First-principles data

Sc$_{3}$HfSe$_{5}$ (Cm)
functional: r2SCAN+rVV10
width of the hyperbolic range of photon energy: 0.00 eV
chroma C*: 13
lightness L*: 46
redness a*: 2
yellowness b*: -13
least plasma energy over polarisations: 3.16 eV

ordered Cd$_{0.5}$Zn$_{0.5}$Se (P3m1)
functional: r2SCAN+rVV10
volume: 25.3 Å³ per atom

MgCu2CdSb2 (P-4m2)
functional: r²SCAN
phonon-limited resistivity at 300 K: 20.7 μΩ cm

Na$_{5}$Sr$_{2}$Sb$_{3}$ (I4/mmm)
functional: r²SCAN
formation energy: -0.81 eV per atom

CsCu$_{2}$S$_{2}$ (I4/mmm), wavelength: 1400, thickness: 10
functional: r²SCAN
least plasma energy over polarisations: 1.09 eV
width of the clear window above the lowest plasmon: 0.59 eV
reflectance at 1400 nm: 62 %
plasmonic quality −ε1/ε2 at 1400 nm: 4.14
lightness L*: 58
redness a*: -15

La2SnO2S3 (Pnma)
functional: r²SCAN
density: 5.24 g/cm³
energy above competing phases: -26 meV/atom
cohesive energy: 5.58 eV/atom
experimental value: La2SnO2S3 (orthorhombic): density 5.37 g/cm³ (single crystal, calculated from lattice parameters)

hexagonal perovskite Ba$_{5}$Nb$_{4}$O$_{15}$
functional: r²SCAN
volume: 14.4 Å³ per atom
experimental value: volume 14.28 Å³/atom (298 K, diffraction)

magnesium molybdate (MgMoO$_{4}$) (C2/c)
functional: r2SCAN+rVV10
magnetic moment: 0.00 μB per atom